Calculations on a (100) thin film of NbMo<sub>2</sub>Al<sub>8</sub> (≈14-Å-thick layer with the outermost Al substituted by Ti, indices in the ordered crystal's lattice basis) with HSE yield a density of electronic states g(E) within roughly 0.2 eV on either side of the Fermi level of 0.256 states/eV per atom.
Calculations on a defect pair of a B-for-Ga substitution and a Cd-for-Ga substitution in wurtzite GaN (No. 186) with r²SCAN yield a binding energy E<sub>b</sub> for B<sub>Ga</sub><sup>+</sup> + Cd<sub>Ga</sub><sup>0</sup> → (B<sub>Ga</sub>–Cd<sub>Ga</sub>)<sup>+</sup> (positive if bound) of 0.58 eV, a binding energy E<sub>b</sub> for B<sub>Ga</sub><sup>0</sup> + Cd<sub>Ga</sub><sup>0</sup> → (B<sub>Ga</sub>–Cd<sub>Ga</sub>)<sup>0</sup> (positive if bound) of 0.28 eV and a binding energy E<sub>b</sub> for B<sub>Ga</sub><sup>0</sup> + Cd<sub>Ga</sub><sup>-</sup> → (B<sub>Ga</sub>–Cd<sub>Ga</sub>)<sup>-</sup> (positive if bound) of 0.24 eV.
Calculations on a film of orthorhombic Si<sub>2</sub>N<sub>2</sub>O (110) on trigonal TiS<sub>2</sub> (0001) with r2SCAN+rVV10 with HSE06 band edges yield a valence band offset ΔE<sub>v</sub> (positive if lower in TiS<sub>2</sub>) of -1.48 eV and a conduction band offset ΔE<sub>c</sub> (positive if lower in TiS<sub>2</sub>) of 4.56 eV.
Calculations on TaWMo<sub>6</sub> (No. 123) with r²SCAN yield an unscreened Drude ħω_p of 6.35 eV, an energy of the lowest plasmon mode of 10.96 eV, a −ε′/ε″ (633 nm) of 0.04, a solar absorptance of an opaque sample of 34 %, a visible light transmission (VLT) through a 10 nm film of 16 % and a hyperbolic bandwidth of 0.00 eV.
With r2SCAN+rVV10, we obtain for Ag<sub>2</sub>BiGeO<sub>5</sub> (No. 14) a ρ of 7.42 g/cm3, an energy above the lowest-energy combination of other phases of 100 meV atom⁻¹, an energy of cohesion of 4.02 eV atom⁻¹ and a D(E<sub>F</sub>) of 0.08 per eV per atom.
Calculations on AlTaO<sub>4</sub> (No. 12) with r2SCANh yield a V/N of 11.7 Å^3/atom. When it is measured, the volume is 11.73 Å³/atom (diffraction).
Calculations on CsAuF<sub>4</sub> (No. 123) with SCAN yield a density of electronic states g(E) within roughly 0.2 eV on either side of the Fermi level of 0.146 states/eV per atom.
Calculations on the 119Sn Mössbauer resonance in Sc<sub>2</sub>Co<sub>5</sub>SnSi<sub>2</sub> (No. 127) with r²SCAN yield a Sn isomer shift relative to CaSnO<sub>3</sub> or SnO<sub>2</sub> of 1.39 mm/s, a Sn quadrupole splitting of -0.73 mm/s, a tin electric field gradient (V<sub>zz</sub>) of 8.80 ×10²¹ V/m² and a Sn quadrupolar asymmetry parameter η<sub>Q</sub> of 0.00.
With r²SCAN, we obtain for Tl<sub>3</sub>BiSc<sub>2</sub>S<sub>6</sub> (No. 12) a bismuth electric field gradient (V<sub>zz</sub>) of -5.38 ×10²¹ V/m², a Bi quadrupolar asymmetry parameter η<sub>Q</sub> of 0.35, a magnitude of C<sub>Q</sub>(Bi) of 54.9 MHz, a highest Bi NQR frequency of 9.05 MHz, a scandium electric field gradient (V<sub>zz</sub>) of 0.48 ×10²¹ V/m² and a Sc quadrupolar asymmetry parameter η<sub>Q</sub> of 0.37.
With r2SCAN with HSE06 band edges, we obtain for a S-on-O antisite defect in cubic ZrOS (remark: further charges may be stable) an E<sub>ZPL</sub> (electron capture, initial charge +1) of 2.69 eV, a d<sub>FC</sub> (electron capture, initial charge state +1) of 0.39 eV, a mean phonon energy E<sub>ph</sub> for capture of an electron by the +1 charge state of 37 meV and a free-to-bound emission peak (radiative electron capture, initial q = +1) of 2.30 eV.
With r²SCAN, we obtain for the (100) surface of CaCuF4 (I4/mcm) (ending in 2 F over CaCu, from the bulk band edges) a surface ionisation energy of 7.97 eV.
With r2SCAN+rVV10, we obtain for the (10-12) facet of TlI<sub>3</sub> (No. 165) a surface energy of 0.24 J/m2.
With r²SCAN, we obtain for Ca<sub>2</sub>WO<sub>5</sub> (No. 14) a K/G of 1.97, a longitudinal sound velocity of 6.10 km/s, a v<sub>t</sub> of 3.36 km/s, a mean sound velocity v<sub>m</sub> of 3.74 km/s, a Debye temperature T<sub>D</sub> of 476 K and an amorphous limit of the lattice thermal conductivity of 1.3 W/mK.
Calculations on Pu<sub>7</sub>PBr<sub>12</sub> (No. 148) with r2SCAN+U yield a Drude plasma frequency of 0.32 eV, an RMS Fermi velocity of 0.35 ×10⁵ m/s, a figure of merit ρ<sub>0λ</sub> of 203 ×10⁻¹⁶ Ω m², an ω<sub>p</sub>,min of 0.32 eV, a plasma frequency along the direction where it is highest of 0.33 eV and a figure of merit ρλ along the optimal transport axis of 188 ×10⁻¹⁶ Ω m².
Calculations on InSb (No. 129) with r2SCAN+rVV10 yield a B<sub>0</sub> of 35 GPa. Experiment gives InSb (F-43m) a bulk modulus of 48.31 GPa.
Calculations on FeCuZn<sub>3</sub> (No. 11) with r²SCAN yield a V/N of 12.9 Å^3/atom.